With r²SCAN+rVV10, we obtain for La2GeI2 (R-3m) a calculated E_gap of 0.59 eV.

Calculations on irarsite (IrAsS) (P213) with HSE06 yield a calculated E_gap of 2.46 eV.

With HSE06, we obtain for Na2SiSe3 (Cmc21) a calculated E_gap of 3.17 eV.

With GFN1-xTB (tight binding), we obtain for cubic BAs (under biaxial strain of +2.4% in the (111) plane, other dimensions fixed) a calculated E_gap of 1.23 eV. When unstrained BAs (cubic (zinc blende), F-43m) is measured, the band gap is 1.82 eV (single crystal, 300 K, UV-visible absorption).

Calculations on AuBi3 (Pm-3m) with LDA yield a calculated E_gap of 0.00 eV.

Calculations on 2H-CdI2 with HSE06 yield a calculated E_gap of 3.28 eV. In experiments on it, the band gap is 3.48 eV (an indirect gap, at 77 K, by optical absorption, on a single crystal).

Calculations on RuAl2 (Fddd) with PBE yield a calculated E_gap of 0.08 eV. Experimentally, it has a band gap of 0.3 eV (polycrystal, 95% dense, Arrhenius fit of resistivity above 500 K).

With r2SCAN, we obtain for LiF (P4/mmm) a calculated E_gap of 7.64 eV. In experiments on LiF (NaCl structure, Fm-3m), the band gap is 13.6 eV.

Calculations on AlSbCl6 (P63) with HSE06 yield a calculated E_gap of 5.16 eV.

Calculations on KGaTeO5 (P-1) with r2SCAN yield a calculated E_gap of 3.24 eV.

With GW (G0W0 from PBE), we obtain for B1 ZnO a calculated E_gap of 2.15 eV. Experimentally, ZnO (wurtzite, P63mc) has a band gap of 3.2 eV.

With PBE0, we obtain for ordered ZnSe0.5Te0.5 (P-4m2) a calculated E_gap of 2.39 eV. Experimentally, ZnSe0.5Te0.5 (alloy, F-43m) has a band gap of 2.3 eV.

Calculations on Pt3Ir (P-6m2) (lattice parameters set to Ru3Ir values) with r2SCAN yield a calculated E_gap of 0.00 eV.

With HSE06 with spin-orbit coupling, we obtain for TlSe-type TlInS2 (I4/mcm) a calculated E_gap of 1.27 eV. Measurements on TlInS2 (C2/c) find a band gap of 2.2 eV (indirect).

With r2SCAN, we obtain for libethenite Cu2(PO4)(OH) a calculated E_gap of 1.16 eV. When it is measured, the band gap is 3.2 eV (powder).

With r2SCAN, we obtain for Ga2B3P5O20 (C2) a calculated E_gap of 6.36 eV.

Calculations on HfGeO4 (Cmmm) with HSE06@PBE yield a calculated E_gap of 3.35 eV.

Calculations on B3 BeTe (+2% strain applied along the [111] axis) with RPBE+D3 yield a calculated E_gap of 2.97 eV. In experiments on unstrained BeTe (F-43m), the band gap is 2.8 eV.

Calculations on BaAg2GeS4 (I-42m) with HSE06 yield a calculated E_gap of 1.67 eV. As measured, BaAg2GeS4 (I-42m) has a band gap of 2.02 eV (tetragonal).

Calculations on EuHg2Bi (Fm-3m) with HSE06 yield a calculated E_gap of 0.00 eV.

Calculations on the (110) facet of 3C-AlN (7.8 Å slab) with PBEsol yield a calculated E_gap of 2.35 eV. Experiment gives bulk AlN (zincblende, F-43m) a band gap of 5.4 eV (0 K).

With HSE06@PBE, we obtain for zincblende AlP (under biaxial strain of +1.6% in the (110) plane, other dimensions fixed) a calculated E_gap of 2.27 eV. When unstrained AlP (zincblende, F-43m) is measured, the band gap is 2.41 eV (298 K, indirect).

With PBE0, we obtain for ν-NdBO3 (remark: 4f levels left out) a calculated E_gap of 7.56 eV.

With r2SCAN, we obtain for scheelite-type AgReO4 a calculated E_gap of 2.43 eV.